Simulation summary

r2SCAN gives Ca3Cd3PdO8 [R-3m, no. 166] an effective mass of conduction electrons within the a–b plane of 0.94 m_0 and a m_e*[001] of 1.1 m_0.
r2SCAN gives NpP2BrO8 [P-1, no. 2] a NN P–O separation of 1.51 angstrom, a NN Br–O separation of 2.06 angstrom and a NN Np–O separation of 2.12 angstrom.
r2SCAN gives NaYb(CO3)F2 [Pnma] an occupation n_5d per Yb atom of 1.0, a normalized first moment of the occupied Yb 5d projected density of states about the VBM of -4.04 eV, an occupation n_4f per Yb atom of 13, a normalized first moment of the occupied Yb 4f projected density of states about the VBM of -1.20 eV, an occupation n_2p per C atom of 1.4 and a normalized first moment of the occupied C 2p projected density of states about the VBM of -5.69 eV.
r2SCAN+rVV10 with HSE06 band edges gives interstitial Cr in rhombohedral Sb2Te3 [R-3m] (in the growth that favours it most) (remark: further charges may be stable) a defect formation energy at mid-gap of 1.42 eV.
r2SCAN gives SrAu5 [P6/mmm] an imaginary dielectric function ε_2 (interband only) at 3 eV of 6.5 and an imaginary dielectric function ε_2 (interband only) at 5 eV of 5.0.
r2SCAN predicts that Ca3Mg2Ga4 [C2/m, no. 12] has an unscreened plasma frequency of 3.48 eV, a root-mean-square Fermi velocity of 5.42 ×10⁵ m/s, a ρλ of 23.5 ×10⁻¹⁶ Ω m², a plasma frequency along the direction where it is lowest of 2.86 eV, a maximum plasma frequency of 3.86 eV and a ρλ along the most favorable axis of 20.4 ×10⁻¹⁶ Ω m².
r2SCAN predicts that a neutral vacancy on the F sublattice (V_F) in Sr4Zn3F14 [P-62m, no. 189] (under F-rich growth conditions, lattice site 2d (1/3, 2/3, 0.5)) (remark: Another defect let the crystal relax to a form that is 2 meV per atom lower, so the crystal is unstable at 0 K, and these numbers are for the undistorted form) has a formation energy of the unrelaxed defect of 5.72 eV and a ΔM_tot of 1 μ_B.
r2SCAN + SOC gives electrons in AgB3O5 [Pna21] a thermopower S with 1e+18 carriers/cm³ at room temperature of -481 μV/K, a thermopower S with 1e+19 carriers/cm³ at room temperature of -286 μV/K, a thermopower S with 1e+20 carriers/cm³ at room temperature of -116 μV/K and a thermopower S with 1e+21 carriers/cm³ at room temperature of -29 μV/K.
r2SCAN+U gives CuNiV4O12 [C2, no. 5] a 44 component of the elastic stiffness tensor in Voigt notation of 30.0 GPa, a 55 component of the elastic stiffness tensor in Voigt notation of 34.8 GPa, a 66 component of the elastic stiffness tensor in Voigt notation of 47.6 GPa, a 15 component of the elastic stiffness tensor in Voigt notation of -6.7 GPa, a 25 component of the elastic stiffness tensor in Voigt notation of -9.7 GPa and a 35 component of the elastic stiffness tensor in Voigt notation of -6.3 GPa.
r2SCAN+rVV10 gives Sr2SnN [Cmcm, no. 63] a mean interband ε″ (800–2500 nm) of 7.5.
r2SCAN gives Mg2GaCr3S8 [R-3m, no. 166] a theoretical bandgap of 1.84 eV.
PBEsol predicts that the (001) surface of Cs2Po5 [C2/m] (5.3 Å film) has a conduction band minimum below the vacuum level of 2.60 eV.
r2SCAN predicts that K2NaIrH6 [Fm-3m, no. 225] has a theoretical bandgap of 2.92 eV.
r2SCAN predicts that CaLaAu4Zn2 [P4/mmm, no. 123] has a ħω_p (intraband, unscreened) of 5.43 eV, a first (lowest) plasmon energy of 11.77 eV, a −Re(ε)/Im(ε) at a wavelength of 633 nm of 1.4, a percentage of solar radiation absorbed by an opaque slab of 26 %, a visible light transmittance of a 10 nm film of 37 % and a bandwidth of hyperbolic dispersion of 0.00 eV.
r2SCAN with HSE06 band edges predicts that a substitutional N impurity at the S site (N_S) in Ag2Al2TeS3 [C2, no. 5] (2b site (0, 0.74, 0.5), under growth conditions most favorable to the defect) has a defect formation energy at mid-gap of 2.14 eV.
r2SCAN predicts that Ba12Pd6In [Im-3] has a magnetic moment of 0.16 Bohr magnetons per atom.
r2SCAN predicts that TlV3O8 [P21/m, no. 11] has a volume per atom of 14.1 Å³ per atom. Measurements on TlV3O8 (P21/m) find a volume of 13.55 Å³/atom (diffraction).
r2SCAN+U+rVV10 predicts that PbMn3Br8 [R-3m, no. 166] has an energy offset ΔE to the next same-spin valence band of 0.05 eV.
r2SCAN, from the Fermi surface predicts that VCoB3 [Cmcm] has a ⟨ω_p⟩ of 3.63 eV.
r2SCAN+rVV10 predicts that In2AlSe4 [I-42m, no. 121] has an occupation n_5s per In atom of 1.2, a centre of gravity of the occupied In 5s states with respect to the Fermi energy of -6.13 eV, an occupation n_5p per In atom of 1.5, an occupation n_3p per Al atom of 1.7, an occupation n_4p per Se atom of 4.5 and a centre of gravity of the occupied Se 4p states with respect to the Fermi energy of -4.10 eV.
HSE06 predicts that boron oxyfluoride (BOF) [Cm, no. 8] has a theoretical bandgap of 9.00 eV.
HSE06 gives In2Al3P5 [I-4m2] (on the lattice of In2Al3As5) a theoretical minimum direct band gap of 2.055 eV.
r2SCAN+rVV10 with HSE06 band edges gives lead sulfide (110) (Fm-3m) on an yttrium orthoaluminate (100) (Pnma) substrate a valence band offset of PbS with respect to YAlO3 of 3.23 eV.
HSE06 gives NiPt3Te8 [C2/m, no. 12] a theoretical band gap energy E_g of the free-standing monolayer of 0.56 eV.